Calculated properties

Ba2LaSbO6 in P4/mmm
functional: MACE-MPA-0 (machine-learned potential)
elastic constant C44: 34.00 GPa
Poisson's ratio (Hill average): 0.285
longitudinal speed of sound in a polycrystal: 5.256 km/s
transverse speed of sound in a polycrystal: 2.881 km/s
elastic Debye temperature: 370.9 K

AgCuSe<sub>2</sub>O<sub>8</sub> in P-1, no. 2
functional: r2SCAN
formation energy: -0.58 eV/atom

LaNiP in P63/mmc
functional: r2SCAN
bulk modulus: 113 GPa

Al<sub>5</sub>InAs<sub>3</sub>Sb<sub>3</sub> in P3m1, no. 156
functional: MACE-MPA-0 (machine-learned potential)
remark: without LO-TO splitting
highest zone-center phonon frequency: 339 cm-1

BiBa<sub>6</sub>Sb<sub>2</sub>I<sub>3</sub> in C2/m, no. 12
functional: r2SCAN+rVV10
energy above hull: 0.0 meV/atom
cohesive energy: 3.79 eV/atom
density: 5.04 g/cm³
formation energy with spin-orbit coupling: -1.632 eV/atom

C<sub>4</sub>H<sub>6</sub>N<sub>6</sub>S<sub>3</sub> in C2/c, no. 15
functional: r2SCAN+rVV10
remark: doubtful
mean electron effective mass: 4.54 m_e

Pt<sub>2</sub>HfSSe<sub>5</sub> in P3m1, no. 156
functional: rev-vdW-DF2
volume: 21.9 Å³/atom

CuBSeS(1 1 0) in I2<sub>1</sub>2<sub>1</sub>2<sub>1</sub>, no. 24, outermost layer S, subsurface CuB, from the bulk band edges
functional: r2SCAN
surface ionization energy: 5.19 eV

BaAsSe<sub>3</sub> in P2<sub>1</sub>/c, no. 14, point defect S<sub>Se</sub>, lattice site 4e (0.13, 0.19, 0.95), growth environment where the defect forms most readily
functional: r2SCAN+rVV10 with HSE06 band edges
remark: further charges may be stable
formation energy with Fermi level in mid gap: 0.00 eV

WNbSbP in Imm2, no. 44
functional: r2SCAN
volume: 17.9 Å³/atom

Pm-3m LiTl(100) on I4/mcm Ba3SiO5(001)
functional: r2SCAN+rVV10
shortest distance across: 1.82 Å
interface dipole: 2.69 eV

Bi2CuTaO6 in P21/c
functional: r2SCAN
formation energy: -1.76 eV/atom

α-chromia
functional: r2SCAN0
isotropic shear modulus: 136 GPa
isotropic Young's modulus: 345 GPa
isotropic Poisson's ratio: 0.273
elastic constant C11: 412 GPa
elastic constant C12: 168 GPa
elastic constant C13: 182 GPa
observed: shear modulus = 129 GPa, Young's modulus = 314 GPa (experimental value quoted through Pina et al.), Poisson's ratio = 0.266 (isotropic average of measured elastic constants), C11 = 374 GPa (single crystal), C12 = 148 GPa (single crystal), C13 = 175 GPa (eskolaite, 298 K)

AlNi<sub>2</sub>Mg<sub>2</sub> in Immm, no. 71
functional: r2SCAN
permittivity at 633 nm (ε1): -4.6
permittivity at 633 nm (ε2): 15

CuPtW in P4/nmm, no. 129, +1% isotropic strain within the (110) plane
functional: r2SCAN
lowest optical phonon at the zone centre (negative if imaginary): 49.55 cm⁻¹

InNiBa in P2<sub>1</sub>/m, no. 11
functional: r2SCAN+rVV10
interband ε2 (3 eV): 7.5
interband ε2 (5 eV): 5.0

AcLaO<sub>2</sub>Te in I4mm, no. 107, at 600 kelvin
functional: r2SCAN
median speed (heat carriers along the best direction): 1.6 km/s
median lifetime (heat carriers along the best direction): 5.4 ps

AuCsTeSe<sub>2</sub>(0 0 1) in C2/c, no. 15, film thickness 14.5 Å
functional: HSE06
calculated smallest direct gap: 2.248 eV

Ga<sub>4</sub>Pt<sub>3</sub>Sr<sub>2</sub>Ge in P-4m2, no. 115
functional: r2SCAN
unscreened plasma energy of free electrons: 4.70 eV
least unscreened plasma energy over polarisations: 2.31 eV
lowest plasmon: 13.07 eV
plasmonic quality −ε1/ε2 at 633 nm: 0.50
sunlight absorbed by an opaque piece: 34 %
daylight through a 10 nm film: 27 %

NbAgS<sub>4</sub> in P1, no. 1
functional: r2SCAN shifted to the HSE06 gap
refractive index at 589 nm (at 41° from b): 2.96
refractive index at 589 nm (at 16° from c): 3.20
refractive index at 589 nm (at 12° from a): 4.20

WTmO<sub>4</sub>Cl in P-1, no. 2
functional: r2SCAN
remark: without LO-TO splitting
highest zone-center phonon frequency: 1004 cm-1

CdLu2SiO6 in R-3
functional: SevenNet-l3i5 (machine-learned potential)
formation energy: -2.74 eV/atom

Ag5AuF8 in I-4
functional: r2SCAN
remark: signs depend on the cell's orientation
piezoelectric stress coefficient (e14): -0.04 C/m²
piezoelectric stress coefficient (e15): -0.17 C/m²
piezoelectric stress coefficient (e31): -0.11 C/m²
piezoelectric stress coefficient (e36): -0.20 C/m²

SnPd<sub>4</sub>Sb<sub>3</sub> in Imm2, no. 44
functional: r2SCAN
formation energy: -0.45 eV/atom